Simulation summary

At the r²SCAN level, RuPd7Pt4 intermetallic [P-3m1] shows an energy above hull of 35 meV/atom, a cohesive energy of 4.81 eV/atom, a states at Fermi level of 1.45 per eV per atom, an unenhanced Sommerfeld coefficient of 41.2 mJ/(mol K²), a density of 15.11 g/cm³ and a formation energy with spin-orbit coupling of 0.004 eV/atom.
According to r2SCAN+rVV10, Hg2SnI2 [Cmmm] has an energy above hull of 62 meV/atom, a cohesive energy of 1.82 eV/atom, a states at Fermi level of 0.07 per eV per atom, an unenhanced Sommerfeld coefficient of 0.85 mJ/(mol K²), a density of 7.14 g/cm³ and a formation energy with spin-orbit coupling of -0.227 eV/atom.
According to r²SCAN, KYW2O8 [C2/c] has a vibrational entropy (50 K) of 19 J/(mol K), a vibrational entropy (100 K) of 68 J/(mol K), a vibrational entropy (200 K) of 168 J/(mol K), a vibrational entropy (298 K) of 250 J/(mol K), a vibrational entropy (600 K) of 427 J/(mol K) and a vibrational entropy (1000 K) of 571 J/(mol K).
At the r2SCAN+rVV10 level, Ag4Bi3GeTe8 [R-3m] shows an energy above hull of 34 meV/atom, a cohesive energy of 2.91 eV/atom, a states at Fermi level of 0.24 per eV per atom, an unenhanced Sommerfeld coefficient of 9.1 mJ/(mol K²), a density of 7.98 g/cm³ and a formation energy with spin-orbit coupling of -0.104 eV/atom.
According to r²SCAN, B2CNp [R-3m] has an energy above hull of 0.0 meV/atom, a cohesive energy of 6.60 eV/atom, a states at Fermi level of 0.33 per eV per atom, an unenhanced Sommerfeld coefficient of 3.08 mJ/(mol K²), a density of 9.88 g/cm³ and a formation energy with spin-orbit coupling of -0.500 eV/atom.
At the PBEsol+DMFT level, Nb4InC2P [P-6m2] shows an electronic heat capacity coefficient γ of 10.096 mJ/(mol K²).
According to r²SCAN, AsCCr3 [Cmcm] has an energy above hull of 57 meV/atom, a cohesive energy of 4.30 eV/atom, a states at Fermi level of 0.31 per eV per atom, an unenhanced Sommerfeld coefficient of 3.60 mJ/(mol K²) and a density of 6.41 g/cm³.
According to PBEsol+DMFT, MoPtAl intermetallic [Cmmm] has an electronic heat capacity coefficient γ of 4.296 mJ/(mol K²).
At the r²SCAN level, Y3Co2Ge3 (yttrium cobalt germanide) [Cmcm] shows a vibrational entropy (50 K) of 21.6 J/(mol K), a vibrational entropy (100 K) of 87.2 J/(mol K), a vibrational entropy (200 K) of 196.8 J/(mol K), a vibrational entropy (298 K) of 270.4 J/(mol K), a vibrational entropy (600 K) of 405.6 J/(mol K) and a vibrational entropy (1000 K) of 507.2 J/(mol K).
According to PBEsol+DMFT, a (100)-oriented surface of TaCo2Al5 intermetallic [I4/mmm] (7.8 Å film) has an electronic heat capacity coefficient γ of 19.200 mJ/(mol K²).
According to r²SCAN, LiAcSi (lithium actinium silicide) [P6_3/mmc] has an energy above hull of 0.0 meV/atom, a cohesive energy of 3.81 eV/atom, a states at Fermi level of 0.09 per eV per atom, an unenhanced Sommerfeld coefficient of 0.60 mJ/(mol K²), a density of 5.63 g/cm³ and a formation energy with spin-orbit coupling of -0.557 eV/atom.
According to r2SCAN+rVV10, harmonic, InLiO6Si2 pyroxene has a ratio of the lowest phonon gap's upper edge to its lower (1 if there is no gap) by r2SCAN of 1.03, a zero-point energy by r2SCAN of 89.2 meV per atom and a vibrational entropy at 298 K by r2SCAN of 151 J/(mol K).
At the r²SCAN level, RhPtCu6 [P4/mmm] shows an energy above hull of 31 meV/atom, a cohesive energy of 4.37 eV/atom, a states at Fermi level of 0.66 per eV per atom, an unenhanced Sommerfeld coefficient of 12.56 mJ/(mol K²), a density of 11.45 g/cm³ and a formation energy with spin-orbit coupling of -0.050 eV/atom.
According to r2SCAN+rVV10, UHfSe4 [C2/m] has a cohesive energy of 5.39 eV/atom, a states at Fermi level of 0.38 per eV per atom, an unenhanced Sommerfeld coefficient of 5.34 mJ/(mol K²), a density of 7.28 g/cm³ and a formation energy with spin-orbit coupling of -1.479 eV/atom.
According to PBEsol+DMFT, Mn2Al3Si2 (manganese aluminum silicide) [Cm] has an electronic heat capacity coefficient γ of 14.455 mJ/(mol K²).
At the r²SCAN level, Ca6Mg2Ir [Fm-3m] shows an energy above hull of 79 meV/atom, a cohesive energy of 2.68 eV/atom, a states at Fermi level of 0.62 per eV per atom, an unenhanced Sommerfeld coefficient of 13.14 mJ/(mol K²), a density of 2.52 g/cm³ and a formation energy with spin-orbit coupling of -0.107 eV/atom.
According to r2SCAN, harmonic, at constant volume, B9MgN [R-3m] (element: Mg) has a harmonic heat capacity at 298 K by r2SCAN of 125 J/(mol K).
According to r2SCAN+rVV10, ytterbium(II) iodide (YbI2) [P-3m1] has a vibrational entropy (50 K) of 36.9 J/(mol K), a vibrational entropy (100 K) of 77.7 J/(mol K), a vibrational entropy (200 K) of 126.3 J/(mol K), a vibrational entropy (298 K) of 155.4 J/(mol K), a vibrational entropy (600 K) of 207.6 J/(mol K) and a vibrational entropy (1000 K) of 245.7 J/(mol K).
At the r²SCAN level, Fe3Ni2 [P4/mmm] shows an energy above hull of 18 meV/atom, a cohesive energy of 4.73 eV/atom, a states at Fermi level of 0.67 per eV per atom, an unenhanced Sommerfeld coefficient of 7.90 mJ/(mol K²) and a density of 8.36 g/cm³.
According to r²SCAN, Sr2Cu3AuGa4 intermetallic [P-4m2] has an energy above hull of 65 meV/atom, a cohesive energy of 3.39 eV/atom, a states at Fermi level of 0.43 per eV per atom, an unenhanced Sommerfeld coefficient of 10.2 mJ/(mol K²), a density of 7.22 g/cm³ and a formation energy with spin-orbit coupling of -0.389 eV/atom.
At the r²SCAN level, Hf2ZrPt2 intermetallic [P4/mbm] shows an energy above hull of 62 meV/atom, a cohesive energy of 6.89 eV/atom, a states at Fermi level of 0.88 per eV per atom, an unenhanced Sommerfeld coefficient of 10.40 mJ/(mol K²), a density of 14.25 g/cm³ and a formation energy with spin-orbit coupling of -0.934 eV/atom.
At the r²SCAN level, LaScCu3 intermetallic [Cmcm] shows an energy above hull of 49 meV/atom, a cohesive energy of 4.10 eV/atom, a states at Fermi level of 0.82 per eV per atom, an unenhanced Sommerfeld coefficient of 9.60 mJ/(mol K²) and a density of 6.42 g/cm³.
According to r²SCAN, BaPd5Al2 intermetallic [Immm] has an energy above hull of 71 meV/atom, a cohesive energy of 4.43 eV/atom, a states at Fermi level of 0.28 per eV per atom, an unenhanced Sommerfeld coefficient of 5.20 mJ/(mol K²) and a density of 8.12 g/cm³.
According to PET-OMAD-S (machine-learned potential), IrCu2Al4 intermetallic [Cmmm] has a lowest optical phonon at the zone centre (negative if imaginary) of 86.64 cm⁻¹, a mean linear thermal expansion coefficient at 300 K of 13.41 10⁻⁶/K, a mean Grüneisen parameter at 300 K of 2.049, a heat capacity at constant pressure at 300 K of 161.63 J/(mol K) and an entropy at 298.15 K of 194.25 J/(mol K).
According to r2SCAN+rVV10, Ca2IrAl intermetallic [R3m] has an energy above hull of 55 meV/atom, a cohesive energy of 4.42 eV/atom, a states at Fermi level of 0.59 per eV per atom, an unenhanced Sommerfeld coefficient of 5.60 mJ/(mol K²), a density of 4.38 g/cm³ and a formation energy with spin-orbit coupling of -0.465 eV/atom.
According to r²SCAN, Ca2PdF6 (calcium palladium fluoride) [Cmce] has a vibrational entropy (50 K) of 11.7 J/(mol K), a vibrational entropy (100 K) of 52.2 J/(mol K), a vibrational entropy (200 K) of 143.1 J/(mol K), a vibrational entropy (298 K) of 215.1 J/(mol K), a vibrational entropy (600 K) of 360.0 J/(mol K) and a vibrational entropy (1000 K) of 471.6 J/(mol K).
According to a learned potential, harmonic, at constant volume, on a structure that the potential relaxed and DFT didn't, Ta3W2B5 (tantalum tungsten boride) [Cmcm] has a harmonic heat capacity at 298 K by a learned potential of 186 J/(mol K).
According to r2SCAN, harmonic, at constant volume, BiHf2LuPt3Sn2 [C222_1] has a harmonic heat capacity at 298 K by r2SCAN of 216.9 J/(mol K).
According to PBEsol+DMFT, NiAu intermetallic [Pm-3m] has an electronic heat capacity coefficient γ of 14.742 mJ/(mol K²).
According to r2SCAN, quasi-harmonic to first order, at constant pressure, with the electrons' part, if any, C40 tantalum disilicide (TaSi2) has a heat capacity at constant pressure at 300 K by r2SCAN of 66.6 J/(mol K). As measured, it has a heat capacity of 70.95 J/(mol K) (300 K, sample contains 1.30 wt% C).
According to r²SCAN, Zr2ZnC (zirconium zinc carbide) [R-3m] has an energy above hull of 57 meV/atom, a cohesive energy of 5.76 eV/atom, a states at Fermi level of 0.32 per eV per atom, an unenhanced Sommerfeld coefficient of 3.00 mJ/(mol K²) and a density of 6.46 g/cm³.
According to PBEsol+DMFT, Zr2Co intermetallic [I4/mcm] has an electronic heat capacity coefficient γ of 8.979 mJ/(mol K²). In the lab, Zr2Co (I4/mcm) shows a Sommerfeld coefficient of 27.99 mJ/(mol K²) (at a low temperature, by calorimetry).